## Li2MgGeO4 (space group C2/m)
PBEsol results
cell volume per atom: 8.7 A^3/atom

## Rb3TlH6 (space group P21/c, no. 14)
r2SCAN results
cell volume per atom: 20.0 A^3/atom

## SnGeTe2 (space group Cm, no. 8)
r2SCAN results
cell volume per atom: 30.4 A^3/atom

## PaUCo2 (space group Pmma, no. 51)
r2SCAN results
cell volume per atom: 18.0 A^3/atom

## cadmium telluride (space group P4/nbm, no. 125)
PBE results
cell volume per atom: 41.7 A^3/atom
experiment: CdTe (F-43m): volume = 34.01 Å³/atom (diffraction)

## GeSi3 (space group P-4m2), +2.4% biaxial strain in the (110) plane
PBE results
cell volume per atom: 21.9 A^3/atom

## Cu2BeSiSe4 (space group I-42m, no. 121)
r2SCAN results
cell volume per atom: 19.7 A^3/atom

## AgCuAl2 (space group Fm-3m, no. 225)
PBEsol results
cell volume per atom: 14.6 A^3/atom

## TaNbC (space group P3m1, no. 156)
MACE-MPA-0 (machine-learned potential) results
cell volume per atom: 13.9 A^3/atom

## TiWB2 (space group Amm2, no. 38)
PBE results
cell volume per atom: 10.3 A^3/atom

## BaCaY2O5 (space group Cmcm, no. 63)
PBE results
cell volume per atom: 15.7 A^3/atom

## HfTaAl4 (space group P63mc, no. 186)
r2SCAN results
cell volume per atom: 16.3 A^3/atom

## Na2ZnGeS4 (space group C2/c)
r2SCAN results
cell volume per atom: 21.8 A^3/atom

## NbCrGe (space group P-62m, no. 189)
r2SCAN results
cell volume per atom: 15.5 A^3/atom

## (PH3)(NH3) (space group Cm, no. 8)
r2SCAN+D4 results
cell volume per atom: 11.0 A^3/atom

## Li5AgAs2 (space group I-42d, no. 122)
HSE06 results
cell volume per atom: 14.7 A^3/atom

## stannous sulfate (space group Pnma, no. 62)
r2SCAN results
cell volume per atom: 14.9 A^3/atom
experiment: volume = 13.87 Å³/atom (diffraction)

## SrCa (space group P4/mmm)
PBEsol results
cell volume per atom: 46.0 A^3/atom

## Mn2P3 (space group Pcca, no. 54), spin-restricted
r2SCAN results
cell volume per atom: 12.3 A^3/atom

## K2Mn3Te4 (space group C222, no. 21)
r2SCAN results
cell volume per atom: 32.3 A^3/atom

## RbKLiP (space group P-3m1, no. 164)
r2SCAN+rVV10 results
cell volume per atom: 28.8 A^3/atom

## CsNdTe4 (space group P4/nbm, no. 125)
r2SCAN+rVV10 results
cell volume per atom: 38.2 A^3/atom

## La2Te2BrCl (space group P21/c), 2 + 2 superlattice
MACE-MPA-0 (machine-learned potential) results
cell volume per atom: 29.7 A^3/atom

## Cs3BeI4Br (space group I4/mcm, no. 140)
r2SCAN results
cell volume per atom: 44.8 A^3/atom